Computed values

* SrF$_{2}$ in Amm2, No. 38: r2SCAN meta-GGA volume per atom 14.6 A^3/atom [expt.: SrF2 (Fm-3m): volume 15.54 Å³/atom (diffraction)]
* BaPb$_{3}$ in Pm-3m, No. 221: r2SCAN meta-GGA volume per atom 33.3 A^3/atom
* Rb$_{6}$HgSe$_{4}$ in P6$_{3}$mc, No. 186: r2SCAN+rVV10 volume per atom 36.7 A^3/atom
* FeCuN in P4/nmm, at 4 GPa: r2SCAN meta-GGA volume per atom 10.1 A^3/atom
* Co$_{2}$CuPtIr$_{2}$Si$_{6}$ in Pm, No. 6: r2SCAN meta-GGA (remark: doubtful: the cells may differ in a second way, such as a distortion that only some of them made, so their differences needn't come from the stated change) volume per atom 14.1 A^3/atom
* (NH4)2CrO4 in C2/m: r2SCAN+rVV10 volume per atom 8.5 A^3/atom
* Sc$_{6}$RuPd$_{5}$ in Cmmm, No. 65: r2SCAN meta-GGA volume per atom 17.6 A^3/atom
* TiO$_{2}$ in Pna2$_{1}$, No. 33, -2% uniaxial deformation along [010]: PET-OMAD-S (machine-learned potential) volume per atom 24.0 A^3/atom [expt.: unstrained TiO2 (P42/mnm): volume 10.41 Å³/atom (diffraction)]
* Cd$_{3}$ZnHg$_{2}$O$_{6}$ in C2/m, No. 12, 67% unlike-species pairs, C2/m ordering: GGA-PBEsol volume per atom 14.2 A^3/atom
* KBa$_{12}$Sr$_{3}$Ir$_{8}$Ta$_{8}$O$_{48}$ in F-43m, No. 216: GGA-PBEsol volume per atom 12.9 A^3/atom
* GdSiI in P-3m1, No. 164: r2SCAN+rVV10 volume per atom 27.8 A^3/atom
* La$_{2}$Ti$_{4}$Co$_{3}$Ir in Amm2, No. 38: GGA-PBEsol volume per atom 17.7 A^3/atom
* chalcopyrite InGaP$_{2}$: GGA-PBEsol volume per atom 22.5 A^3/atom
* CdZnHf$_{4}$N$_{3}$ in P3m1, No. 156: r2SCAN meta-GGA volume per atom 14.4 A^3/atom
* Sr$_{2}$Ca$_{2}$AsBiO in I4mm, No. 107, (110) biaxial strain, ε = +3%: PBEsol+D3(BJ) volume per atom 26.3 A^3/atom
* SnGeSi$_{6}$ in I-4, No. 82: GFN1-xTB (tight binding) volume per atom 23.3 A^3/atom
* HfV2N in P4/nmm: r2SCAN+SOC volume per atom 12.7 A^3/atom
* Ag$_{2}$Mg$_{2}$AsO$_{6}$ in C2/m, No. 12: r2SCAN meta-GGA volume per atom 12.1 A^3/atom
* Ga5NAs4 in I-4m2: MS-PBEl volume per atom 20.5 A^3/atom
* HfAgSn$_{2}$ in C2, No. 5: r2SCAN meta-GGA volume per atom 21.2 A^3/atom
* CaFeOTe in P2$_{1}$/m, No. 11: HSE06 hybrid DFT volume per atom 20.7 A^3/atom
* Bi$_{0.25}$Lu$_{0.75}$VO$_{4}$ in I4$_{1}$/a, No. 88, disordered solid solution: r2SCAN meta-GGA volume per atom 11.7 A^3/atom
* CePt$_{2}$Be$_{2}$N in I4/mmm, No. 139: GGA-PBEsol volume per atom 13.7 A^3/atom
* Ta2Ru4NiPt in P4/mmm: SevenNet-0 (machine-learned potential) volume per atom 14.7 A^3/atom
* NiRh$_{4}$Ga$_{5}$ in P4/mmm, No. 123: r2SCAN meta-GGA volume per atom 13.2 A^3/atom
* Th3S3H3IBr2 in Cm: rVV10 volume per atom 24.2 A^3/atom
* C$_{32}$H$_{18}$F$_{4}$ in P-1, No. 2: r2SCAN+rVV10 volume per atom 9.5 A^3/atom
* Ti$_{2}$Ni$_{2}$Zn in P4/mbm, No. 127: r2SCAN meta-GGA volume per atom 13.6 A^3/atom
* Y$_{6}$CSe$_{3}$S$_{2}$ in C2/m, No. 12: PET-OMat-S (machine-learned potential) volume per atom 21.9 A^3/atom
* Cs$_{2}$K$_{2}$HfSe$_{4}$ in C222, No. 21: DFT-LDA volume per atom 42.6 A^3/atom
* pyrite-type PbO$_{2}$, +4.5% uniaxial deformation along [001]: DFT-LDA volume per atom 13.2 A^3/atom [expt.: unstrained PbO2 (P42/mnm): volume 13.88 Å³/atom (diffraction)]
* Hf$_{0.25}$Sc$_{0.75}$CoGe in Pnma, No. 62, disordered solid solution: r2SCAN meta-GGA volume per atom 15.3 A^3/atom